Rb2Li2CaBr6 (space group C2/m); hybrid DFT (HSE06); calculated smallest direct band-gap energy Eg,dir 5.48 eV; calculated fundamental gap including spin–orbit effects 5.41 eV
Mo₂V (space group Cmcm); GAM (remark: doubtful: it includes the strain energy of another functional's geometry); E_form -0.09 eV atom⁻¹
AlCuSeTe (space group Cc); DFT (r2SCAN); Fröhlich α (electrons) 0.174; polaron binding energy E_pol (electron) 6.6 meV; electron polaron effective mass 0.15 mₑ; hole–LO-phonon Fröhlich coupling αh 0.326; hole polaron binding energy 12 meV; mean longitudinal optical phonon energy 38 meV
schafarzikite-type MgO₄Sb₂, F substitutional on O (F_O), site 8h at 0.13 0.4 0; r2SCAN with HSE06 band edges; donor level (0/+) above Ev 2.93 eV; donor level (0/+) below Ec 0.49 eV; acceptor level (-/0) above Ev 3.23 eV; acceptor level (-/0) below Ec 0.20 eV
A15 InNb₃; DFT (r2SCAN); total magnetic moment per atom 0.00 μB per atom
Y8Zn2In (space group C2/m); DFT (r2SCAN); V/N 27.9 Å3/atom
Ni3PdGa3Al (space group R3); DFT (r2SCAN); elastic stiffness constant C15 -1.5 GPa
La₂NiSi (space group Amm2); DFT (r2SCAN); mean surface energy of the equilibrium morphology 0.92 J/m^2; Wulff area fraction of the main facet family 27 %; particle flatness (Wulff model) 1.24; elongation of the Wulff shape 1.02; Wulff crystal sphericity 0.92; 5 nm particle formation energy -0.389 eV atom⁻¹
pilsenite (Bi₄Te₃) (space group R3̄m); r2SCAN+rVV10; CIELAB lightness L* 88; CIELAB a* -3; CIELAB b* -2; CIELAB chroma 3
Na₂O₃Te (space group P2₁/c); hybrid DFT (HSE06); V/N 14.7 Å3/atom [measured: volume = 14.67 Å³/atom (diffraction)]
Co4Pd (space group I4/m), u: 4.1, double counting: fixed, bands: pbesol, kelvin: 600; PBEsol+DMFT at 600 K with U = 4.1 eV and a fixed double counting, paramagnetic; DMFT bandgap Eg in the PM phase 0.0 eV; DMFT quasiparticle mass enhancement m*/mb 1.86; DMFT-calculated electronic heat capacity coefficient per f.u. 58.6 mJ/(mol K²); DMFT long-time local moment along one axis in the paramagnetic state, maximum over sites 0.78 Bohr magnetons; largest single-axis instantaneous local moment from dynamical mean-field theory 1.64 Bohr magnetons
GaS₈Zr₅ (space group C2/m); DFT (r2SCAN); interband part of Im ε(ω) at a photon energy of 3 eV 6.2; interband part of Im ε(ω) at a photon energy of 5 eV 6.6
Ca₃In₂O₆ (space group Pmc2₁); DFT (r2SCAN); highest thickness-shear piezoelectric coupling K² 2.1 %; maximum effective transverse piezoelectric stress constant of a clamped thin film 0.51 C/m²; maximum piezoelectric energy-harvesting figure of merit (FOM) 1.5 GPa
AgCuS (space group Pnma), P on S's site, in the growth that favours it most; r2SCAN with HSE06 band edges; ΔHf (EF = E_VBM + Eg/2) 1.16 eV
ScRhAu (space group P63/mmc); DFT (r2SCAN); reflectance at 450 nm 55 %; reflectance at 550 nm 56 %; reflectance at 633 nm 58 %; reflectance at 650 nm 58 %
Gd4CoCd (space group F-43m); r2SCAN+DMFT at 600 K with a fixed double counting, paramagnetic; DMFT bandgap Eg in the PM phase 0.0 eV; DMFT quasiparticle mass enhancement m*/mb 1.03; DMFT-calculated electronic heat capacity coefficient per f.u. 9.5 mJ/(mol K²); largest single-axis instantaneous local moment from dynamical mean-field theory 1.39 Bohr magnetons; DMFT long-time local moment along one axis in the paramagnetic state, maximum over sites 0.00 Bohr magnetons
Ag3SiF7 (space group Cm); DFT (r2SCAN); E_form -2.20 eV atom⁻¹
ZrNi2Ga on SiGe(001); DFT (r2SCAN); interfacial energy σ 0.43 J/m^2
CdS0.5625Se0.3125Te0.125/Hg0.0625Cd0.9375S on InP(001); HSE06 + SOC; ΔEc (Hg₀.₀₆₂₅Cd₀.₉₃₇₅S relative to CdS₀.₅₆₂₅Se₀.₃₁₂₅Te₀.₁₂₅) -0.0500 eV; ΔEv (CdS₀.₅₆₂₅Se₀.₃₁₂₅Te₀.₁₂₅ relative to Hg₀.₀₆₂₅Cd₀.₉₃₇₅S) 0.543 eV; calculated band gap Eg of CdS₀.₅₆₂₅Se₀.₃₁₂₅Te₀.₁₂₅ 1.47 eV; calculated band gap Eg of Hg₀.₀₆₂₅Cd₀.₉₃₇₅S 1.96 eV
BScW₄ (space group Pmmn); DFT (r2SCAN); V/N 15.2 Å3/atom
CoHfO₆Sr₂ (space group Fm3̄m); hybrid DFT (HSE06); size of the largest magnetic moment inside any cobalt atomic sphere 0.98 Bohr magnetons
non-crystalline Cu₅₆Y₂₁Al₈Si₁₅ (at.%); DFT (r2SCAN) (remark: a learned potential made the glass; this method failed its lab check); κ_total(600 K) 8.78 W/m·K
Cl₂MgN₂ (space group C2/m); r2SCAN+rVV10; energy above the convex hull 4 meV per atom; atomisation energy per atom 4.16 eV atom⁻¹; D_calc 1.94 g cm⁻³
IN₃Rb₂ (space group P4/mbm); r2SCAN+rVV10; CBM effective mass 0.76 mₑ